Calculations on C2H6KN4O4P (Fdd2, orthorhombic) with r²SCAN+rVV10 yield a bulk modulus B0 of 32 GPa.

With MACE-MPA-0 (machine-learned potential), we obtain for Mg2Zn3Te2O3 (P1, triclinic) a bulk modulus B0 of 67 GPa.

With WC, we obtain for Rb2AlF6 (P-3m1, trigonal) (using the K2AlF6 cell parameters) a lowest zone-center optical phonon frequency (negative if imaginary) of 65.21 cm^-1.

Calculations on Co(VO)2(PO4)2 (P21/c, monoclinic) with r²SCAN+U yield a theoretical density of 3.72 g/cm3 and a formation energy with respect to competing phases of -30 meV per atom.

With r2SCAN, we obtain for BaCuV2O7 (Pnma) (at 600 K) a frequency at which the normalised accumulated lattice thermal conductivity reaches 50% of 57 cm^-1 and a frequency at which the normalised accumulated lattice thermal conductivity reaches 90% of 337 cm^-1.

With r²SCAN+rVV10 shifted to the HSE06 gap, we obtain for Bi2SeCl2 (C2/m, monoclinic) a computed absorption edge offset above Eg of 0.51 eV, a photon energy at which the direct absorption coefficient reaches 10 μm⁻¹ of 2.33 eV, a coefficient of direct absorption for 589 nm light of 5.1 per μm and an ideal solar conversion efficiency of a 0.5 micron thick PV cell without phonon-assisted absorption of 19.5 %.

Calculations on rutile germanium(IV) oxide with HSE06+D3 yield an orientation-averaged shear modulus G of 155 GPa, a polycrystalline elastic modulus E of 391 GPa, an isotropic transverse contraction ratio of 0.257, an elastic stiffness constant C11 of 348 GPa, an elastic stiffness constant C12 of 202 GPa and an elastic stiffness constant C13 of 189 GPa. Experimentally, GeO2 (P42/mnm) has a shear modulus of 150 GPa (tetragonal), a Young's modulus of 378 GPa (tetragonal), a Poisson's ratio of 0.26 (tetragonal), a C11 of 337.2 GPa (single crystal, ultrasonics), a C12 of 188.2 GPa (single crystal, ultrasonics) and a C13 of 187.4 GPa (rutile structure, 298 K).

Calculations on Li3TiPt4 (I4/mmm, tetragonal) with r2SCAN yield a real part of the dielectric function at 633 nm of -14 and an absorptive part ε2 of the complex permittivity for 633 nm light of 20.

With HISS, we obtain for the (010) facet of TlGaO2 (Ima2, orthorhombic) (slab thickness = 12.0 Å) a CBM depth below vacuum of 2.18 eV.

Calculations on Sc3ZrCo (C2/m, monoclinic) with r2SCAN yield an average volume per atom of 21.9 A^3/atom.

Calculations on strontium hexafluorogermanate (SrGeF6) (R-3, rhombohedral) with PBEsol yield an elastic stiffness constant C33 of 27.79 GPa, an elastic stiffness constant C44 of 18.64 GPa, a Poisson's ratio νH in the Hill approximation of -0.104, an aggregate compressional wave velocity VP of 2.422 km/s, an isotropic aggregate VS of 1.792 km/s and a ΘD (elastic) of 224.2 K.

Calculations on La2CdSi2 (P4/mbm) with r2SCAN yield a N(EF) of 0.42 per eV per atom.

With r²SCAN+rVV10, we obtain for LiCaUS4 (Imma, orthorhombic) an electron band mass of 31.00 m_e.

With HSE06, we obtain for a Li–Sn defect pair (Li(Zn)–Sn(Ga)) in indium gallium zinc oxide (InGaZnO4) (P2/m, monoclinic) (ordered alloy phase) a spin magnetic moment in the +2 charge state of 2 Bohr magnetons, a spin magnetic moment in the +1 charge state of 1 Bohr magnetons and a spin magnetic moment in the 0 charge state of 0 Bohr magnetons.

With r2SCAN, we obtain for TaFe4In (F-43m, cubic) a Ta 5d partial density of states at the Fermi level per eV per Ta atom of 0.41, a Fe 3d partial density of states at the Fermi level per eV per Fe atom of 0.32, an In 5s partial density of states at the Fermi level per eV per In atom of 0.027 and an In 5p partial density of states at the Fermi level per eV per In atom of 0.24.

With r²SCAN+D3(BJ)-ATM, we obtain for C28H12F4N4O2S2 (P-1, triclinic) (P = 3 GPa) (remark: doubtful) a reciprocal of the direction-averaged inverse hole effective mass of 0.990 m_e.